Calculated properties

Nb5Mo3 (P4/mmm), at 5 GPa by r²SCAN => lattice constant a 3.209 Å, lattice constant c 12.91 Å, density 9.400 g/cm³, mean distance to the nearest neighbour 2.756 Å, shortest distance from Nb to its first shell of neighbours 2.748 Å, longest distance from Nb to its first shell of neighbours 3.297 Å
HfZr2STe5 (Cm), (001)-plane biaxial strain: -1% by r2SCAN+D3(BJ) => lattice constant a 14.87 Å, lattice constant b 3.871 Å, lattice constant c 9.641 Å, density 6.479 g/cm³, mean distance to the nearest neighbour 2.767 Å, shortest distance from Te to its first shell of neighbours 2.865 Å
Hf4PtPd (P4/mmm), +2.4% uniaxial strain along [001] by r²SCAN => lattice constant a 3.261 Å, lattice constant c 10.95 Å, density 14.49 g/cm³, mean distance to the nearest neighbour 2.878 Å, shortest distance from Pd to its first shell of neighbours 2.889 Å, longest distance from Pd to its first shell of neighbours 2.889 Å
KNa2AcI6 (R3) by r²SCAN => lattice constant a 8.284 Å, lattice constant c 22.59 Å
Ta5Si3 (Fmmm) by r²SCAN => lattice constant a 9.231 Å, lattice constant b 9.233 Å, lattice constant c 11.86 Å
Sr2Ag4Zn3In (C222) by r²SCAN => lattice constant a 6.321 Å, lattice constant b 6.370 Å, lattice constant c 11.20 Å
Rb2In2(Te4O10)(TeO3)2 (P-1) by r²SCAN => lattice constant a 5.797 Å, lattice constant b 7.653 Å, lattice constant c 11.216 Å, cell angle α 79.38 degrees, cell angle β 89.41 degrees, cell angle γ 71.02 degrees
MoTeS4 (P2/m), +3% biaxial strain in the (100) plane by r2SCAN+rVV10 => lattice constant a 6.062 Å, lattice constant b 3.766 Å, lattice constant c 6.612 Å, density 4.142 g/cm³, mean distance to the nearest neighbour 2.511 Å, shortest distance from Te to its first shell of neighbours 2.626 Å
MgNi2Si2 (Cmcm) by r²SCAN => lattice constant a 6.331 Å, lattice constant b 5.120 Å, lattice constant c 8.584 Å, density 4.724 g/cm³, mean distance to the nearest neighbour 2.349 Å
In3SbSe2 (I4/mmm) by r²SCAN => lattice constant a 4.221 Å, lattice constant c 17.63 Å
PdPb2 (I4/mcm) by r²SCAN => lattice constant a 6.929 Å, lattice constant c 5.906 Å, density 12.20 g/cm³, mean distance to the nearest neighbour 2.974 Å, shortest distance between two atoms 2.953 Å [experiment: a = 6.849, c = 5.833 Å (CuAl2 type, X-ray diffraction)]
polydymite (Ni3S4) by vdW-DF2 => lattice constant a 9.785 Å [experiment: a = 9.48 Å]
InBrCl2 (P1) by HSE06+D3 => lattice constant a 6.539 Å, lattice constant b 6.661 Å, lattice constant c 6.549 Å, density 3.751 g/cm³, mean distance to the nearest neighbour 2.566 Å
CdZnO2 (P-4m2), Al on the Zn site, 1 out of 8 by r²SCAN => lattice constant a 3.364 Å, lattice constant c 9.824 Å, mean distance from the doped site to its 4 nearest neighbours 1.799 Å, change in volume per atom -0.704 %
Cs2OsZnC6N6 (Fm-3m), Ir on the Os site, 1 out of 4 by r²SCAN => lattice constant a 10.62 Å, mean distance from the doped site to its 6 nearest neighbours 2.007 Å, change in volume per atom -0.108 %
Y3PdAg2 (P4/mmm) by r²SCAN => lattice constant a 3.566 Å, lattice constant c 10.85 Å, density 7.089 g/cm³, mean distance to the nearest neighbour 3.083 Å, mean distance from Pd to its 8 nearest neighbours 3.045 Å
cubic Hf3N4 (I-43d) by PBE+D3 => lattice constant a 6.680 Å [experiment: a = 6.701 Å (powder X-ray diffraction)]
B2NP (P-4m2), (001)-plane biaxial strain: +2.4% by PBEsol => lattice constant a 2.955 Å, lattice constant c 4.087 Å, density 3.098 g/cm³, mean distance to the nearest neighbour 1.753 Å, shortest distance from N to its first shell of neighbours 1.703 Å, longest distance from N to its first shell of neighbours 1.703 Å
ZrW2NbC4 (C2/m), +2.4% biaxial strain in the (001) plane by r²SCAN => lattice constant a 10.68 Å, lattice constant b 3.225 Å, lattice constant c 5.450 Å, density 10.76 g/cm³, mean distance to the nearest neighbour 2.194 Å, shortest distance from Nb to its first shell of neighbours 2.262 Å
PbO (P4/nmm) by PBE0 => lattice constant a 3.978 Å, lattice constant c 5.594 Å [experiment: a = 3.975, c = 5.023 Å (red, tetragonal, 300 K)]
m-Li2ZrO3 by r2SCAN0 => lattice constant a 5.355 Å, lattice constant b 8.976 Å, lattice constant c 5.380 Å, cell angle β 112.29 degrees [experiment: a = 5.422, b = 9.022, c = 5.419 Å (neutron powder diffraction, on the paper's own axes)]
TaPCl (Cm), (001)-plane biaxial strain: -2% by r2SCAN+D3(BJ) => lattice constant a 16.02 Å, lattice constant b 3.256 Å, lattice constant c 6.760 Å, density 7.358 g/cm³, mean distance to the nearest neighbour 2.413 Å, shortest distance from Ta to its first shell of neighbours 2.400 Å
MnCo2B4 (Immm), parallel spin alignment by PBEsol => lattice constant a 2.898 Å, lattice constant b 2.952 Å, lattice constant c 12.21 Å, density 6.870 g/cm³, mean distance to the nearest neighbour 1.886 Å
Cd2Zn2Se3Te (C2) by HSE06 => lattice constant a 13.35 Å, lattice constant b 6.046 Å, lattice constant c 6.052 Å, density 5.468 g/cm³, mean distance to the nearest neighbour 2.546 Å, β of the conventional cell 116.5 °